First-principles data

1. BaTiSe3 [P3m1]: WC computed direct gap Eg,dir 0.609 eV; vs experiment: BaTiSe3 (P31c): band gap = 0.2 eV (lowest absorption edge in polarised infrared transmission)
2. ZrCoBi [F-43m], +2% uniaxial strain along [110]: HLE17 computed direct gap Eg,dir 1.480 eV
3. CsScGeBr3Cl3 [P1], at the lattice parameters of RbScGeBr3Cl3: r²SCAN computed direct gap Eg,dir 3.164 eV
4. BaZrAs2O8 [C2/m]: evGW@r2SCAN computed direct gap Eg,dir 7.647 eV
5. 2H-SiC [P63mc], +2.4% uniaxial strain along [1-100], other dimensions held: r²SCAN computed direct gap Eg,dir 4.269 eV; vs experiment: unstrained SiC (3C, F-43m): smallest direct gap = 6.0 eV (298 K)
6. MgIn2SnO6 [R3], ε_[1-100] = -0.5%, uniaxial: AM05 computed direct gap Eg,dir 1.870 eV
7. MgAl2O4 spinel [Fd-3m], ε_[111] = -1.5%, uniaxial: HSE06 computed direct gap Eg,dir 7.207 eV, median ħω of optical transitions 15.19 eV, E(ε) − E(0) 2.580 meV/atom, uniaxial tensile stress (negative in compression) -5.585 GPa
8. orthorhombic SiS2, ε_[001] = +2%, uniaxial: HSE06+D3 computed direct gap Eg,dir 4.512 eV, E(ε) − E(0) 4.163 meV/atom, uniaxial tensile stress (negative in compression) 2.608 GPa
9. MgBe3SeTe3 [R3m]: B1WC computed direct gap Eg,dir 3.617 eV
10. berndtite (SnS2) [P-3m1], sheared by +1.2% between the [0001] and [11-20] axes: HSE06+D3(BJ) computed direct gap Eg,dir 2.773 eV; vs experiment: unstrained SnS2 (CdI2 type (C6), P-3m1): smallest direct gap = 2.88 eV (direct transition, optical absorption)
11. Sc2AlN3 [I4/mmm]: LAK computed direct gap Eg,dir 1.048 eV
12. NaCdAsO4 [I-4]: LDA computed direct gap Eg,dir 2.686 eV
13. MgGeZn2O4 [Pmm2]: B1WC computed direct gap Eg,dir 3.372 eV
14. RbPbBr3 [Pnma], at the lattice parameters of CsPbBr3: HSE06@PBE computed direct gap Eg,dir 3.836 eV
15. RbIF6 [R-3m]: HSE06 computed direct gap Eg,dir 5.072 eV, median ħω of optical transitions 9.278 eV
16. Li2MgTiO4 [I-4m2], (100) surface, 8.1 Å film: PBEsol computed direct gap Eg,dir 3.207 eV
17. S [C2/c]: PBEsol0 computed direct gap Eg,dir 4.096 eV
18. SnO2 [Fd-3m], +3% shear strain between [110] and [001]: HSE06@PBE computed direct gap Eg,dir 3.557 eV; vs experiment: unstrained SnO2 (rutile, P42/mnm): band gap = 3.8 eV (powder, UV-vis-NIR diffuse reflectance)
19. ScAg3As2O8 [C2/m], ε_[010] = +2%, uniaxial: B3PW91 computed direct gap Eg,dir 3.126 eV
20. CsLaTe2 [R-3m], (11-20)-oriented surface, 14.1 Å thin film: HSEsol computed direct gap Eg,dir 2.152 eV
21. Sr4PbS5 [I4/mmm], at the lattice parameters of Sr4CaS5: HSE06 computed direct gap Eg,dir 1.945 eV
22. MgZn4S4Se [R3m], at the lattice parameters of CdZn4S4Se: SCAN computed direct gap Eg,dir 2.196 eV
23. C18H10Cl2O2S2 [P-1], ε_[100] = -3.6%, uniaxial: HISS computed direct gap Eg,dir 2.200 eV; vs experiment: unstrained C18H10Cl2O2S2 (P-1): optical gap = 2.08 eV (295 K, optical spectroscopy)
24. Ga2BP3 [I-4m2]: HSE06@PBE computed direct gap Eg,dir 1.408 eV